PBEsol+D3 predicts that Ca2AsCl in R-3m (remark: without LO-TO splitting) has a highest-frequency Γ mode without LO–TO splitting of 248 cm^-1.
GFN1-xTB (tight binding) gives AlAs4Ga5P2 in R3, no. 146 (pressurized to 2 GPa) a volume per atom of 22.4 Å³ per atom.
PBEsol gives Al3AsP2 in I-4m2, no. 119 a hole effective mass mh* harmonically averaged over directions of 0.306 m0, a VRH shear modulus G of 43.58 GPa, a modulus of elasticity (Hill average) of 111.0 GPa, an elastic modulus C11 of 149.0 GPa and an elastic modulus C12 of 34.83 GPa.
PET-MAD, quasi-harmonic to first order (on a structure that the potential relaxed and DFT didn't) gives Zr5Ga2Si in Cmcm a mean linear thermal expansivity at room temperature calculated with a machine-learned force field (MLFF) of 5.9 ppm/°C, an average linear CTE (300–1000 K, MLIP) of 6.2 ppm/°C, an αa(300 K) from a machine-learned interatomic potential of 4.7 ppm/°C, a coefficient of thermal expansion in the b direction at room temperature calculated with a machine learning interatomic potential of 6.5 ppm/°C and an axial thermal expansivity (1/c)(dc/dT) at room temperature from an ML potential of 6.5 ppm/°C.
PBE predicts that Cr2PSe3Cl3 in Cc has a computed electronic band gap of 1.02 eV.
PBE gives rocksalt hafnium monocarbide (under +3% shear between [001] and [110]) (remark: without LO-TO splitting) a highest-frequency Γ mode without LO–TO splitting of 435 cm^-1.
r²SCAN gives Cu2Ge2Sr in I4/mmm, no. 139 a ρ of 6.49 g cm⁻³, an atomisation energy per atom of 3.87 eV atom⁻¹ and a N(EF) of 0.31 per eV per atom.
r2SCAN, of the electrons alone, at long wavelengths predicts that Cu5AuTa2Se8 in P-42m has a linear birefringence of 0.026 and an optical index n of 2.640.
r²SCAN predicts that TeTi3 in Fm-3m, no. 225 has a total magnetic moment per atom of 0.00 μB per atom.
r²SCAN predicts that Ga5Si11As4 in P-4m2 has a ρ of 3.73 g cm⁻³, a decomposition energy (negative if stable) of 33 meV per atom, an atomisation energy per atom of 4.00 eV atom⁻¹ and a N(EF) of 0.09 per eV per atom.
r2SCAN+rVV10 gives Cl6Cu2Ti in R-3, no. 148 a ρ of 3.39 g cm⁻³, a decomposition energy (negative if stable) of 6 meV per atom and an atomisation energy per atom of 3.65 eV atom⁻¹.
r2SCAN+rVV10 gives Cs2LiLuI6 in Fm-3m a formation energy of -1.64 eV atom⁻¹.
r²SCAN predicts that RuSn4Sr in I4/mcm, no. 140 has a ρ of 6.86 g cm⁻³, a decomposition energy (negative if stable) of 74 meV per atom, an atomisation energy per atom of 3.82 eV atom⁻¹ and a N(EF) of 0.34 per eV per atom.
HSE06 predicts that As2O8PbZr in I-4, no. 82 has a computed electronic band gap of 3.51 eV.
r2SCAN+rVV10 predicts that POBr3 in R3m has a Br EFG Vzz of 67.01 10²¹ V/m², an EFG asymmetry parameter η at Br of 0.08, a bromine-79 nuclear quadrupole resonance (NQR) frequency of 250.4 MHz and a ⁷⁹Br NQCC of 500.2 MHz.
In the lab, PbMoO4 (scheelite type, I41/a) shows a density of 6.9 g/cm³ (single crystal). r²SCAN gives lead(II) molybdate in Cmcm, no. 63 a ρ of 5.98 g cm⁻³, a decomposition energy (negative if stable) of 58 meV per atom and an atomisation energy per atom of 5.22 eV atom⁻¹.
r²SCAN gives CNiTh in P4_2/mmc, no. 131 a bulk modulus of 152 GPa.
HSE06@PBE predicts that CaF4Ge in P4/nmm, no. 129 has a computed electronic band gap of 5.32 eV.
PBEsol gives InAl3P4 in R3m (on the lattice of InAl3As4) a computed direct gap Eg,dir of 1.319 eV.
PET-OMat-S (machine-learned potential) predicts that tetragonal YC2 in I4/mmm has a minimum optical phonon frequency ω_min at the Γ point (imaginary modes negative) of 316.9 cm^-1.
PBEsol gives TaVC2 in P-6m2 a minimum optical phonon frequency ω_min at the Γ point (imaginary modes negative) of 259.8 cm^-1.
Experiment gives Si0.5Ge0.5 (alloy, amorphous) an optical gap of 1.43 eV (film, hydrogenated a-Si,Ge:H, about 50 at.% Ge, magnetron sputtered, Tauc plot). LDA+SOC gives wurtzite Si0.5Ge0.5 a computed electronic band gap of 0.29 eV.
r2SCAN+rVV10 gives Ba2O3Pb in Immm, no. 71 a formation energy of -2.26 eV atom⁻¹.
r²SCAN gives H5Mg2Rh in I4mm, no. 107 a ρ of 3.63 g cm⁻³, a decomposition energy (negative if stable) of 13 meV per atom and an atomisation energy per atom of 2.94 eV atom⁻¹.
PET-OMAD-S (machine-learned potential) predicts that LaLiSi in P63/mmc has a minimum optical phonon frequency ω_min at the Γ point (imaginary modes negative) of -109.9 cm^-1.
LDA predicts that ordered ZnSe0.5Te0.5 in P-4m2, no. 115 (+3% uniaxial deformation along [001]) has a volume per atom of 24.2 Å³ per atom.
r²SCAN predicts that AgI2Na in P4/mmm, no. 123 has a clamped-ion permittivity ε∞ computed with the r2SCAN functional of 4.74.
Experimentally, HoTl (Pm-3m) has a volume of 26.05 Å³/atom (diffraction). PBE predicts that HoTl in Cmcm, no. 63 has a volume per atom of 28.5 Å³ per atom.
SevenNet-l3i5 (machine-learned potential) gives Cu4Ga3InO8 in P-3m1, no. 164 ((0001) plane strained biaxially by +1.5%) an energy difference ΔE with respect to the unstrained lattice of 3.690 meV per atom and an average in-plane stress (tensile positive) of 3.198 GPa.
MEAM (force field) predicts that moissanite-6H (silicon carbide) (uniaxial ε_[0001] = +1.6%, ε⊥ = 0) has an energy difference ΔE with respect to the unstrained lattice of 4.134 meV per atom and a σ (uniaxial, tension positive) of 7.881 GPa.
r²SCAN predicts that ordered Cs0.5Rb0.5Au in Fm-3m, no. 225 has a volume per atom of 36.9 Å³ per atom.
r2SCAN+rVV10 gives potassium tetraselenotungstate in Pnma, no. 62 (remark: without LO-TO splitting) a highest-frequency Γ mode without LO–TO splitting of 330 cm^-1.